Task: estimate the HSE06 result for the Se_Zn defect in ordered Cd0.2Zn0.8Se (#160) (Wyckoff site 3a, x = 0, y = 0, z = 0.8) (remark: further charges may be stable).
Answer: ε(+/0) − E_v 0.28 eV, E_c − ε(+/0) 1.63 eV, ε(0/2-) − E_v 1.65 eV and E_c − ε(0/2-) 0.26 eV

Task: estimate the r2SCAN result for Bi2Ti4O11 (#15).
Answer: mean longitudinal optical phonon energy 76 meV

Q: What does r2SCAN give for YSc2Ag4Si4 (#71)?
A: The EFG V_zz (Y) is -3.54 ×10²¹ V/m², the Y quadrupolar asymmetry parameter η_Q is 0.81, the EFG V_zz (Sc) is 1.74 ×10²¹ V/m², the Sc quadrupolar asymmetry parameter η_Q is 0.06, the absolute value of the nuclear quadrupole coupling constant of scandium is 9.26 MHz and the highest pure quadrupole resonance frequency of scandium is 1.98 MHz.

Q: What does DD-RSH-CAM give for the Te_Zn defect in Cd2ZnTe3 (#9)?
A: The ε(-/2-) − E_v is 1.59 eV and the E_c − ε(-/2-) is 0.60 eV.

Q: What does r2SCAN+rVV10 give for C6H10N4O8S2Zn (#2)?
A: The B_0 is 33 GPa.

Task: estimate the r2SCAN result for a Co13Ir2(023) slab (#2).
Answer: workfunction 5.1 eV

Task: estimate the PET-OMat-S (machine-learned potential) result for ordered V6Mo0.5W0.5 (#2).
Answer: V/N 14 Å³/atom

Task: estimate the r2SCAN result for sillimanite (Al2SiO5) (Pnma).
Answer: energy separation ΔE to the next valence band 0.00 eV

Q: What does r2SCAN give for BaPa4O10 (#166)?
A: The computed energy gap is 0.0 eV.

Q: What does r2SCAN give for YAgSnS3 (Pnma)?
A: The avg. Bader vol. (Ag) is 19.3 Å³, the avg. Bader vol. (Y) is 14.5 Å³, the avg. Bader vol. (Sn) is 24.3 Å³ and the avg. Bader vol. (S) is 28.9 Å³.

Q: What does r2SCAN+rVV10 give for C36H38N4O2 (#5)?
A: The conduction-band density-of-states effective mass is 3.7 mₑ, the effective density of states in the conduction band at 300 K is 1.8e+20 cm⁻³, the energy separation to the next conduction band is 0.01 eV, the effective mass of a hole (m*_h) is 27 mₑ, the hole DOS effective mass is 12 mₑ and the hole effective density of states (Nv) at 300 K is 1e+21 cm⁻³.

Q: What does r2SCAN give for TiCo2Zn (#225) (remark: The state that began with all its spins parallel has lost its moments, and lies 40 meV per spin above this order in r2SCAN, which is far less than parallel spins do in the model. So its spins don't follow the model, and none of these values can be relied on)?
A: The antiferromagnetic transition temperature is 349 K and the magnetic ordering temperature in the mean-field approximation is 444 K.

Task: estimate the r2SCAN and HSE06 result for CuPtO2 (Pmna).
Answer: ν of the strongest IR band 600 1/cm, integrated intensity of the strongest infrared absorption band 443 km/mol, total infrared intensity 1360 km/mol and wavenumber of the highest-lying longitudinal polar phonon 655 1/cm

Q: What does r2SCAN+rVV10 give for P63/mmc Os(0001) on I41md TaP(001), fit 2?
A: The minimum distance across the interface d_min is 2.65 Å and the Φ(film) − Φ(substrate) is 0.952 eV.

Task: estimate the vdW-DF-cx result for In2Al5As4P3 (R3m) (+1% biaxial strain in the (0001) plane, other dimensions held).
Answer: computed direct gap E_g,dir 1.056 eV

Q: What does r2SCAN+rVV10 give for a Bi2SeS2(010) slab (#71) (top layer Bi2SeS2, then Bi2SeS2, from the bulk band edges)?
A: The surface ionization potential (IP) is 5.3 eV.

Q: What does HSE12s give for K2NaSbS2Se2 (Fmm2) (remark: doubtful: it includes the strain energy of another functional's geometry)?
A: The E_mix (ref. Na3SbS2Se2 and K3SbS2Se2, both Fmm2) is 0.035 meV atom⁻¹.

Q: What does r2SCAN+U give for GaCrWO6 (#102)?
A: The B_0 is 230 GPa.

Q: What does r2SCAN give for Pd5AuIn3 (#193)?
A: The N_4d(E_F) of Pd in states/(eV·Pd atom) is 0.22, the N_5d(E_F) of Au in states/(eV·Au atom) is 0.11, the N_5s(E_F) of In in states/(eV·In atom) is 0.058 and the N_5p(E_F) of In in states/(eV·In atom) is 0.41.

Task: estimate the r2SCAN result for Zr5Rh3 (#193).
Answer: interband ε_2 at 3 eV 20 and interband ε_2 at 5 eV 9.3

Q: What does r2SCAN+rVV10 give for C11H8FN3O (#7)?
A: The V/N is 9 Å³/atom.
As measured, it has a volume of 9.96 Å³/atom (173 K, diffraction).

Task: estimate the r2SCAN result for a MnSnSb(111) slab (#69) (top layer Sb, then Mn).
Answer: local magnetic moment of the topmost Mn atoms 4.14 Bohr magnetons

Q: What does r2SCAN give for ErAl2Ge2 (P-3m1)?
A: The CIELAB lightness L* is 73, the a* value is 0.00, the b* is -2 and the chroma C* is 2.

Q: What does r2SCAN give for NbPt8 (#139)?
A: The CIELAB lightness L* is 84, the a* value is 0.00, the b* is -2 and the chroma C* is 2.

Task: estimate the r2SCAN+rVV10 result for TiAl3(101) [I4/mmm] on CdTe(110) [F-43m].
Answer: minimum distance across the interface d_min 2.57 Å and interface dipole potential 0.29 eV

Task: estimate the r2SCAN+U result for the v_V⁰ defect in VB2O4 (#15).
Answer: vacancy-induced change in total magnetic moment 1.01 Bohr magnetons

Task: estimate the r2SCAN result for La3Au4Al4 (#71).
Answer: R at λ = 450 nm 48 %, R at λ = 550 nm 47 %, R at λ = 633 nm 51 % and R at λ = 650 nm 52 %

Task: estimate the r2SCAN result for CaCu2O4 (#53) (300 K).
Answer: cubic anharmonic force as a percentage of the harmonic force at classical thermal displacements 16, four-phonon scattering as a percentage of all scattering of heat-carrying phonons 4 and percentage of lattice thermal conductivity from wave-like tunnelling 3

Q: What does r2SCAN give for BaMg2RhIn (P4/mmm)?
A: The magnetic moment on the barium atom is 0.09 Bohr magnetons and the magnetic moment on the rhodium atom is 0.09 Bohr magnetons.

Task: estimate the r2SCAN+rVV10 result for C8H8Cl2O4S (#2).
Answer: B_0 13 GPa

Q: What does r2SCAN+U give for Pb2MnReO6 (#12)?
A: The avg. Bader vol. (Pb) is 19.4 Å³, the avg. Bader vol. (Mn) is 9.3 Å³, the avg. Bader vol. (Re) is 9.2 Å³ and the avg. Bader vol. (O) is 12.2 Å³.

Task: estimate the r2SCAN result for WCrMn2Fe2Al2 (#115).
Answer: computed band-gap energy (incl. SOC) 0.00 eV